First-principles data

- CrMoO4F in P4/nmm, tetragonal, (001) facet, top layer CrO4F, then 2 Mo, from the bulk band edges: r2SCAN+U conduction band minimum below the vacuum level 4.53 eV
- LaMg14Al in P-6m2, hexagonal: r2SCAN real part ε_1 of the complex permittivity for 633 nm light -26, imaginary part of the dielectric function at 633 nm 19
- K2CeYS4 in P2/m, monoclinic: r2SCAN+rVV10 shifted to the HSE06 gap refractive index n (λ → ∞) 2.00, electronic contribution to the dielectric constant 4.01, n(589 nm) 2.06, long-wavelength birefringence 0.093, birefringence (λ = 589 nm) 0.109, Abbe number 23
- Sr2ZnO3 in Pnma, La on Sr's site, site 4c at 0.09 0.25 0.22, in the growth that favours it most: r2SCAN with HSE06 band edges formation energy with the Fermi level at midgap -0.48 eV
- SrIn2SnO6 in R-3, rhombohedral: r2SCAN in-plane (ab) hole effective mass 2.9 m_e, m_h* along c 37 m_e
- SrV4O8 in C2/m: r2SCAN+U electron effective mass along a 2.0 m_e, electron mass parallel to the b-axis 3.5 m_e
- TiAgAl2 in P4/mmm, tetragonal: r2SCAN ε_2 at 3 eV excluding the intraband (Drude) term 18, ε_2 at 5 eV excluding the intraband (Drude) term 7.7
- Sc6TeO12 in R-3, Te vacancy: r2SCAN with HSE06 band edges (remark: further charges may be stable) ZPL (e⁻ capture at q = -5) 2.51 eV, lattice relaxation energy for electron capture by the -5 charge state 1.17 eV, mean phonon energy ħω for electron capture at q = -5 57 meV, Huang–Rhys factor S (lower bound, electron capture, q = -5) 20.5, classical barrier height E_b for radiationless electron capture at defect charge -5 0.38 eV, PL peak position for radiative electron capture by the -5 charge state 1.34 eV
- AgMgCrF6 in P-31c, trigonal: r2SCAN+U shifted to the HSE06 gap photon energy hν at the 1 per micron onset of direct absorption 5.03 eV, calculated excess of the optical onset over the energy gap 0.04 eV, photon energy hν at the 10 per micron onset of direct absorption 5.13 eV, α_direct at λ = 589 nm 0.00 per μm, theoretical maximum power conversion efficiency of a 0.5 μm thick solar cell from direct absorption 0.0 %
- K2S3 in Cmc21, (110) surface, ending in K over S and S: r2SCAN+rVV10 change in distance of the outermost K atoms from the slab midplane on relaxation -0.18 Å
- PdAu2Zn2 in R-3m, rhombohedral, under biaxial strain of -0.5% in the (0001) plane: r2SCAN+D3(BJ) calculated VBM–CBM gap 0.00 eV
- C5H4O2 in Pna21, orthorhombic: r2SCAN+rVV10 formation energy relative to the convex hull 294 meV per atom, cohesive energy 5.16 eV atom⁻¹, crystallographic density D_x 1.53 g/cm^3
- ordered Sn0.5Ge0.5O2 in I41md, tetragonal, F atom occupying an O lattice site, 8b site (0, 0.19, 0.73), under growth conditions most favorable to the defect: r2SCAN with HSE06 band edges (remark: further charges may be stable) formation energy with the Fermi level at midgap -0.81 eV
- ordered Cd0.25Zn0.75Te0.5S0.5 in Amm2, orthorhombic: r2SCAN direction-averaged hole mass m_h (harmonic mean) 0.324 m_e, maximum zone-centre vibrational frequency of the computational cell 276.3 cm⁻¹, alloy formation enthalpy from the Amm2 parent compounds CdZn3S4 and CdZn3Te4 55.97 meV per atom
- Ir2VO7 in P21/c: r2SCAN+rVV10 (remark: the magnetic order is undecided) magnetic moment per atom 0.00 μB per atom
- CaCu2F8 in I422, tetragonal, (101) facet, top layer F, then F: r2SCAN position of filled surface states above the valence band edge 0.64 eV, directionally averaged tensile surface stress 0.1 N/m
- rutile HfO2 in P42/mnm, tetragonal, N atom occupying an O lattice site: r2SCAN with HSE06 band edges (remark: further charges may be stable) number of unpaired electrons in the 0 charge state 1, number of unpaired electrons in the -1 charge state 0.00
- Sn, (110) film, about 8 Å thick, with Bi for the outermost Sn: BLYP electronic DOS in a window of about ±0.2 eV centered on the Fermi energy 0.481 states/eV per atom
- CuMgF4 in I4/mcm, tetragonal: HSE06 calculated VBM–CBM gap 5.40 eV
- Tm4Os7Ge6 in Im-3m: r2SCAN Bader partial charge averaged over Tm sites 1.66 e, Bader partial charge averaged over Os sites -0.75 e, Bader partial charge averaged over Ge sites -0.23 e
- Zr5FePt2 in Pbam: LDA (remark: doubtful: it includes the strain energy of another functional's geometry) ΔH_f -0.59 eV atom⁻¹
- stannite Cu2ZnGeSe4 in I-42m, tetragonal: HSE06 calculated minimum direct band gap 0.88 eV, calculated E_gap with SO coupling 0.80 eV, crystallographic density D_x 5.45 g/cm^3, ΔE vs. competing phases 7 meV per atom; vs experiment: density = 5.54 g/cm³ (tetragonal stannite, calculated from X-ray cell); Cu2ZnGeSe4 (tetragonal): band gap = 1.63 eV; Cu2ZnGeSe4 (I-4): band gap = 1.38 eV (powder, diffuse reflectance)
- cobalt ludwigite (Co3O2(BO3)): r2SCAN+U and HSE06 electronic contribution to the dielectric constant 4.81, ionic part of the relative permittivity 4.38, refractive index n 2.19, birefringence Δn 0.128, optical reflectivity at photon energies below E_g 0.140, electronic dipole polarizability 11.1 Å³ per formula unit
- Rb2SeO3 in P321, trigonal: r2SCAN+SOC valence-band spin-splitting energy 0.00 meV, conduction band spin-splitting energy 0.00 meV
- Mg3Rh2Ag in Cmmm: r2SCAN zz component of the Rh electric-field-gradient tensor in its principal axis system -1.30 ×10²¹ V/m², EFG asymmetry (Rh) 0.74, zz component of the Ag electric-field-gradient tensor in its principal axis system 10.8 ×10²¹ V/m², EFG asymmetry (Ag) 0.06
- Cs2TiBr4Cl2 in I4/mmm: r2SCAN (remark: doubtful) direction-averaged hole mass m_h (harmonic mean) 1.249 m_e
- MnFeSi2 in Fm-3m: r2SCAN Fe–Si nearest-neighbor distance 2.38 Å, Mn–Si nearest-neighbor distance 2.38 Å
- amorphous Si64N36 at 2.738 g/cm³: r2SCAN (remark: a learned potential made the glass) zero-frequency dielectric constant 13.698
- TiBr2 in R3m, rhombohedral, cell parameters taken from TiCl2: PBEsol calculated VBM–CBM gap 0.43 eV
- CaPt3O6 in Cmmm: r2SCAN band center of the strongest IR absorption 592 cm⁻¹, absolute infrared intensity of the most intense band 1557 km/mol, combined IR intensity of all vibrational modes 4361 km/mol, highest infrared-active longitudinal optical mode frequency 685 cm⁻¹
- Sr5AuZn4 in P4/mmm, tetragonal: r2SCAN reflectivity for light of wavelength 450 nm 52 %, reflectivity for light of wavelength 550 nm 59 %, reflectivity for light of wavelength 633 nm 56 %, reflectivity for light of wavelength 650 nm 56 %
- LuScO3 in P21/m, monoclinic: r2SCAN CBM effective mass 1.30 m_e